Crystal	Symmetry	System	lab value	Theory	G₀W₀(r²SCAN) bandgap [eV]	Minimum spin-conserving direct band gap (r2SCAN+G0W0) [eV]	Exchange splitting of the conduction band minimum from G0W0 on top of r2SCAN [eV]	Exchange splitting of the valence band maximum from G₀W₀ on top of r²SCAN [eV]
2H-CuFeO2	P63/mmc	start: r²SCAN	CuFeO2 (R-3m): optical gap = 1.47 eV (at an unstated temperature)	G₀W₀@r2SCAN	1.26	1.36	0.00	0.00
NiTeO4	P21/c	start: r²SCAN	-	G₀W₀@r2SCAN	2.23	2.23	0.00	0.00